DFT results

* paraelectric BaAl₂O₄: r²SCAN density 4.07 g/cm³, energy above competing phases -20 meV/atom, cohesive energy 6.26 eV/atom; vs measured: BaAl2O4 (P63): density = 3.99 g/cm³
* PtPdSi₂ (platinum palladium silicide) (Pm): AM05 density of states within about 0.4 eV of the Fermi level 0.250 states/eV per atom
* Sr2PtH4 (I4/mmm): Boltzmann transport at a constant relaxation time (r²SCAN's bands fitted to HSE06's, with spin-orbit coupling) conductivity mass with 10²⁰ holes per cm³ at 600 K 0.54 mₑ, Seebeck coefficient with 10²⁰ holes per cm³ at 600 K from the bands alone 184 μV/K, ratio of the best axis's peak power factor with electrons at 600 K to the worst axis's at that doping 135.4, ratio of the best axis's peak power factor with holes at 600 K to the worst axis's at that doping 1000, complexity factor with 10²⁰ electrons per cm³ at 600 K 12.5, complexity factor with 10²⁰ holes per cm³ at 600 K 2.2
* GaAlBAs₃ (P3m1), +3% biaxial strain in the (11-20) plane: PBEsol lowest optical phonon at the zone centre (negative if imaginary) 62.22 cm⁻¹
* RbAlS₂ (rubidium aluminum sulfide) (C2/c): PBE magnetic moment 0.0 μB per atom
* rock-salt NaF (Fm-3m), +0.5% biaxial strain in the (001) plane: PBEsol lowest optical phonon at the zone centre (negative if imaginary) 232.9 cm⁻¹
* wurtzite ZnSe (P63mc): GW (G0W0@PBE) calculated smallest direct gap 2.423 eV; vs measured: band gap = 2.87 eV (at 15 K, by transmission spectroscopy, on a single crystal)
* CdZnTe2 (P-4m2): HSE06 calculated band gap 1.8 eV
* L10 TiGa (P4/mmm), (110) surface: r²SCAN+rVV10 surface energy 1.8 J/m²
* ZrNbTe₂I₂ (Imm2): r²SCAN+rVV10 calculated band gap 0.7 eV
* ZrRuNiSi₂ (zirconium ruthenium nickel silicide) (I4̄m2): PET-OMAD-S (machine-learned potential) shear modulus (Hill average) 85.96 GPa, Young's modulus (Hill average) 222.6 GPa, elastic constant C11 255.6 GPa, elastic constant C12 148.0 GPa, elastic constant C13 128.7 GPa, elastic constant C33 308.0 GPa
* HgGa₄As₄Se (R3m): r²SCAN+rVV10 density-of-states mass of the electrons 0.05 mₑ, electron mass in the lightest direction 0.05 mₑ, electron mass in the heaviest direction 0.05 mₑ, electrons' distance to the next band at their edge 0.63 eV, density-of-states mass of the holes 1.06 mₑ, hole mass in the lightest direction 0.33 mₑ
* Li₃Sb (lithium antimonide) (Fm3̄m), +1.6% biaxial strain in the (001) plane: r²SCAN volume 18 Å³ per atom; vs measured: unstrained Li3Sb (Fm-3m): volume = 17.75 Å³/atom (diffraction)
* KNaHg₂Cl₆ (potassium sodium mercury chloride) (Pmn2₁): r²SCAN+rVV10 energy above competing phases 24 meV/atom
* Li₂Sm₂CuAs₃ (lithium samarium copper arsenide) (P6₃mc): HSE06 (remark: 4f levels left out) calculated least direct gap 1.42 eV
* Li₂MgBi₂ intermetallic (P3̄m1): r²SCAN+rVV10 volume 24 Å³ per atom
* alpha-As₂Te₃: HSE06 calculated least direct gap 0.93 eV; vs measured: band gap = 0.43 eV
* Rb₅TaCu₂P₄ (rubidium tantalum copper phosphide) (P2₁/c): r²SCAN lattice thermal conductivity in its best direction at 300 K by the Boltzmann equation in r2SCAN 0.59 W/(m K), free path beyond which half of the heat is carried at 300 K by the Boltzmann equation in r2SCAN 7.0 nm, mean lattice thermal conductivity with one isotope of each element at 300 K by the Boltzmann equation in r2SCAN 0.43 W/(m K), share of the heat-carrying phonons' scattering that is by four-phonon collisions at 300 K by the Boltzmann equation in r2SCAN 10 %
* 3R-LaCuO₂: HSE06 calculated band gap 3.9 eV
* LaNi₂Si₂ (lanthanum nickel silicide) (I4/mmm): PET-OMAD-S (machine-learned potential) shear modulus (Hill average) 58.05 GPa, Young's modulus (Hill average) 149.6 GPa, elastic constant C11 205.2 GPa, elastic constant C12 74.71 GPa, elastic constant C13 89.62 GPa, elastic constant C33 150.5 GPa
* β-tin Si (I41/amd): PET-OMAD-S (machine-learned potential) (remark: without LO-TO splitting) highest zone-center phonon 341 cm⁻¹; vs measured: Si (diamond, Fd-3m): highest zone-centre phonon = 15.56 THz (Raman spectroscopy)
* LaRuCH₂ (P4/mmm): r²SCAN+rVV10 volume 12 Å³ per atom
* L12 CrPt₃ (Pm3̄m): PBEsol density of states within about 0.2 eV of the Fermi level 1.189 states/eV per atom, spin polarisation near the Fermi level 58.33 %, largest spin moment on one atom 2.639 μB; vs measured: ordered moment = 2.22 μB (for Cr, 300 K, ordered alloy)
* Ca₃HgTl intermetallic (P4₂/mnm): r²SCAN volume 31 Å³ per atom